formula, symmetry, case, functional, remark, result, measured
orthorhombic LiNi2P2, "Fmmm, #69", -, SOGGA11, -, average volume per atom 13 Å3/atom, LiNi2P2 (I4/mmm): volume = 13.04 Å³/atom (diffraction)
tetragonal Y4Ag3Au, "P4/mmm, #123", -, r2SCAN, -, DOS at EF with SOC 0.54 per eV per atom, -
orthorhombic NaMnBrCl2, "Cmcm, #63", -, r2SCAN+U, -, Curie-Weiss temperature θCW -24 K, -
triclinic Cs2Hg3Ti2S8, "P-1, #2", -, r2SCAN+rVV10, -, E_above_hull 35 meV/atom; E_coh 3.58 eV per atom; ρ_calc 4.89 g/cm^3; formation energy per atom including spin-orbit coupling -1.038 eV per atom, -
SrRuTaO6, P312, "(10-11) surface, ending in 2 O over Ta, from the bulk band edges", r2SCAN, -, E_vac − E_VBM 6.6 eV, -
Hf2NbZn2, C2/m, -, r2SCAN, -, interband ε2 at 0.5 eV 88; interband ε2 at 0.75 eV 71; interband ε2 at 1 eV 47; interband ε2 at 1.25 eV 28; interband ε2 at 1.5 eV 24; interband ε2 at 2 eV 22, -
NiAl3, Cmcm, -, r2SCAN, -, Re εr at 633 nm wavelength -9.0; imaginary permittivity ε″ at 633 nm 25, -
CuAgIn2Se2Te2, P1, +1.5% shear strain between [010] and [100], MACE-MPA-0 (machine-learned potential), without LO-TO splitting, highest Γ-point phonon frequency 184 cm⁻¹, -